Computed values

When tetragonal LaNiRhSnP [#129] is calculated with DFT-r2SCAN, the 3p-projected local density of states at the Fermi level per eV per phosphorus atom is 0.41.

When monoclinic W<sub>15</sub>MnB<sub>16</sub> [#5] is calculated with DFT-r2SCAN, the net spin moment is 0.0 Bohr magnetons per atom.

We ran DFT-r2SCAN on tetragonal Ni<sub>3</sub>PtAl<sub>4</sub> [#123] and found that its plasma frequency is 6.41 eV, its root mean square (RMS) electron velocity on the Fermi surface is 7.10 ×10⁵ m/s, its electrical resistivity times electron MFP is 8.73 ×10⁻¹⁶ Ω m², its lowest free-carrier plasma energy is 6.12 eV, its maximum plasma frequency is 6.55 eV and its resistivity–mean free path product along the best axis is 8.14 ×10⁻¹⁶ Ω m².

When monoclinic Sc<sub>4</sub>CuAl [#8] is calculated with DFT-r2SCAN, the net spin moment is 0.3 Bohr magnetons per atom.

We ran r2SCAN+U on orthorhombic lanthanum manganite and found that its net spin moment is 0.8 Bohr magnetons per atom.

When an aluminum arsenide (100)/calcium sulfide (100) stack is calculated with r2SCAN+rVV10, the ideal work of separation (W<sub>sep</sub>) is 0.95 J/m^2, the shortest film–substrate distance is 2.38 Å and the interface dipole (ID) is 1.99 eV.

When tetragonal SrPt<sub>2</sub>P<sub>2</sub> [#129] is calculated with DFT-r2SCAN, the product of resistivity and electron mean free path along the least favourable axis is 26.2 ×10⁻¹⁶ Ω m².

When rhombohedral C<sub>12</sub>H<sub>18</sub> [#148] is calculated with r2SCAN+rVV10, the CBM effective mass is 3.90 m0.

We ran r2SCAN+U on rhombohedral MnZr<sub>4</sub>(PO<sub>4</sub>)<sub>6</sub> [#148] and found that its ab-plane effective electron mass is 15 m0 and its effective electron mass in the c direction is 5.6 m0.

Experiment gives K3SbS4 (Cmc21) a = 10.731, b = 11.279, c = 7.709 Å (powder, 295 K, synchrotron X-ray diffraction, on the paper's own axes). We ran vdW-DF2 on orthorhombic potassium thioantimonate and found that its a is 10.896 Å, its lattice parameter b is 11.528 Å and its c lattice constant is 7.838 Å.

We ran r2SCAN with spin–orbit coupling on positive charge carriers (holes) in BaPtO2 [Cmcm] (remark: The undoped crystal's own electrons and holes change the coefficient by 10 μV/K or more up to 10¹⁸ per cm³ at 900 K, and the second set's often at heavier doping and lower temperature too. Those values hang on the gap, and on giving electrons and holes the same relaxation time. r2SCAN usually makes a gap too narrow. HSE06 gives these bands a gap of 1.85 eV) and found that its Seebeck coefficient (1e+18 cm⁻³ doping, 900 K) is 553 μV/K, its Seebeck coefficient (1e+19 cm⁻³ doping, 900 K) is 561 μV/K, its Seebeck coefficient (1e+20 cm⁻³ doping, 900 K) is 365 μV/K and its Seebeck coefficient (1e+21 cm⁻³ doping, 900 K) is 159 μV/K.

When a sulfur-site vacancy (V<sub>S</sub>) in monoclinic Mg<sub>2</sub>ZnS<sub>3</sub> [#9] (Wyckoff site 4a, x = 0.38, y = 0.08, z = 0.13) is calculated with r2SCAN with HSE06 band edges, the unpaired-spin count for q = +2 is 0.00, the unpaired-spin count for q = 0 is 0.00, the unpaired-spin count for q = -1 is 1 and the unpaired-spin count for q = -2 is 0.00.